With DFT (r2SCAN), we obtain for a neutral O vacancy in pyrochlore Gd2O7Sn2 (48f site at (0.41, 0.12, 0.12), O-rich conditions) an E_f (unrelaxed) of 5.24 eV and a ΔM_tot of 0.0 μ_B. With r2SCAN and r2SCAN+rVV10, we obtain for Au2BaGeS3Se (space group P1, #1) (remark: signs depend on the cell's orientation) a Pockels tensor component r32 of 0.67 pm/V, a Pockels tensor component r23 of -0.54 pm/V, a Pockels tensor component r42 of -0.52 pm/V, a Pockels tensor component r22 of -0.51 pm/V, a Pockels tensor component r61 of 0.50 pm/V and a Pockels tensor component r43 of 0.48 pm/V. With r2SCAN+D3(BJ), we obtain for CoS (space group P4/nmm, #129) an atomic volume of 15.6 Å^3/atom. When CoS (P63/mmc) is measured, the volume is 12.66 Å³/atom (diffraction). Calculations on CuF6Tl3 (space group R-3m, #166) with r2SCAN shifted to the HSE06 gap yield a calculated excess of the optical onset over the energy gap of 0.00 eV, a direct absorption edge (α = 10 μm⁻¹) of 1.83 eV, a direct optical absorption coefficient α at λ = 589 nm of 42 per μm and an ideal solar cell efficiency for a 0.5 μm thick absorber with direct absorption only of 28.1 %. With r2SCAN+U, we obtain for AsBr12Pu7 (space group R-3, #148) a saturation magnetization of 0.66 T and a spin polarization ratio at the Fermi level of 100 %. With r2SCAN+rVV10, we obtain for Ti2VW (space group Fm-3m, #225) a net magnetic moment μ of 0.74 μB/atom. With r2SCAN+rVV10, we obtain for AgBi5Te8 (space group F-43m) a bulk-to-shear modulus ratio of 8.66, a longitudinal sound velocity of 2.66 km/s, a v_t of 0.84 km/s, a Debye-averaged speed of sound of 0.96 km/s, a Debye temperature T_D of 85 K and a κ_ph,min of 0.22 W/m·K. With DFT-PBEsol, we obtain for Sr2Pd3Ge (space group R-3m) (remark: without LO-TO splitting) a highest optical phonon frequency at Γ of 203 cm^-1.